First-principles data

Within DFT-r2SCAN, LiCaCoF6 in P-31c is found to have a magnetic moment of 0.00 μB per atom.
TlCuSiTe4 in I-4 was studied in r²SCAN+rVV10, where its magnetic moment equals 0.00 μB per atom.
Within DFT-PBE, CsPd4P2 in Cmmm is found to have a magnetic moment of 0.00 μB per atom.
As measured, CuFeO2 (R-3m) has a saturation moment per atom of 1.25 μB (delafossite, rhombohedral, powder, in a saturating field, 8 K, pulsed-field magnetization). delafossite cuprous ferrite was studied in r²SCAN+U, where its magnetic moment equals 0.00 μB per atom.
Ir₆PtB₃ in No. 187 was studied in DFT-PBEsol, where its magnetic moment equals 0.00 μB per atom.
Within DFT-PBE, CsTiCl₃ (cesium titanium trichloride) in No. 187 is found to have a magnetic moment of 0.00 μB per atom.
RbZn₄P₃ in No. 166 was studied in LAK, where its magnetic moment equals 0.00 μB per atom.
LiZr₃C₂O₂ in No. 166 was studied in DFT-r2SCAN, where its magnetic moment equals 0.00 μB per atom.
Within r²SCAN+rVV10, CaZnH₄ in No. 121 is found to have a magnetic moment of 0.00 μB per atom.
Within DFT-r2SCAN, Ca₂N (dicalcium nitride) in No. 227 is found to have a magnetic moment of 0.00 μB per atom.
Within DFT-r2SCAN, HoTl₄In₅ in No. 65 (remark: 4f moments left out) is found to have a magnetic moment of 0.00 μB per atom.
Within DFT-r2SCAN, PdAuZnGa in No. 129 is found to have a magnetic moment of 0.00 μB per atom.